crystal & space group & case & method & volume [A^3/atom] & observed \\
\hline
Ti$_5$Be$_4$Zn & P4/mmm, tetragonal & - & r²SCAN & 13.1 & - \\
Nd$_4$C$_6$H$_3$ & I-43d, cubic & - & r²SCAN+rVV10 & 12.6 & - \\
Li$_3$Mg$_2$OsO$_6$ & Fddd, orthorhombic & - & r²SCAN & 9.0 & - \\
Ta$_2$NbS$_3$Cl$_3$ & P3m1, trigonal & - & vdW-DF-cx & 18.9 & - \\
BaCu$_2$O$_2$ & I4$_1$/amd, tetragonal & - & r²SCAN+rVV10 & 16.2 & volume 16.48 Å³/atom (diffraction) \\
K$_2$HgI$_4$ & P-4m2, tetragonal & - & HSE & 47.9 & K2HgI4 (P31c): volume 63.02 Å³/atom (diffraction) \\
Gd$_2$In & P6$_3$/mmc, hexagonal & - & GGA-PBE & 29.2 & volume 28.57 Å³/atom (diffraction) \\
B2 RuAl & Pm-3m & -0.75% biaxial strain in the (111) plane & GGA-PBEsol & 13.0 & unstrained RuAl (Pm-3m): volume 13.39 Å³/atom (diffraction) \\
KLaNbMoO$_6$ & C2/m, monoclinic & - & HSE & 13.0 & - \\
Mn$_2$TiRuO$_6$ & P-1, triclinic & - & r²SCAN+U & 10.9 & - \\
Ru2TiSi & Fm-3m & - & GGA-PBE & 13.5 & - \\
Bi & P63/mmc & - & PET-OMat-S (machine-learned potential) & 31.0 & Bi (R-3m): volume 35.07 Å³/atom (78 K, diffraction) \\
TiMoNi$_6$ & P-6m2, hexagonal & - & GGA-PBEsol & 11.4 & - \\
BaLaGaO$_4$ & I4mm, tetragonal & - & r²SCAN & 14.2 & BaLaGaO4 (P212121): volume 15.42 Å³/atom (diffraction) \\
rhombohedral aluminum carbide & R-3m, rhombohedral & +0.5% biaxial strain parallel to (0001) & GGA-PBE & 11.8 & unstrained Al4C3 (R-3m): volume 11.42 Å³/atom (diffraction) \\
TlAsTe$_2$ & R-3m, rhombohedral & - & r²SCAN+rVV10 & 30.2 & - \\
ordered Si$_3$I$_{3.5}$Br$_{3.5}$ & P1, triclinic & - & r²SCAN+D4 & 37.5 & - \\
Na$_5$CoSO$_2$ & P4/mmm, tetragonal & -0.5% biaxial strain parallel to (001) & GGA-PBE & 19.0 & unstrained Na5CoSO2 (P4/mmm): volume 18.92 Å³/atom (diffraction) \\
ScAl$_2$N$_3$ & I-4m2, tetragonal & - & PET-OMat-S (machine-learned potential) & 11.9 & - \\
MgF$_2$ (magnesium fluoride) & Fd-3m, cubic & - & r²SCAN & 26.5 & MgF2 (P42/mnm): volume 10.88 Å³/atom (diffraction) \\
Al (aluminum) & - & - & r²SCAN & 15.9 & volume 16.60 Å³/atom (diffraction) \\
CsKCo$_2$O$_5$ & R-3m, rhombohedral & - & r²SCAN & 17.1 & - \\
Ir$_3$As$_2$P$_4$ & P2$_1$/c, monoclinic & - & r²SCAN & 16.1 & - \\
ZnO (zinc oxide) & - & +3.6% biaxial strain parallel to (0001) & GGA-PBEsol & 12.2 & unstrained ZnO (P63mc): volume 11.90 Å³/atom (293 K, diffraction) \\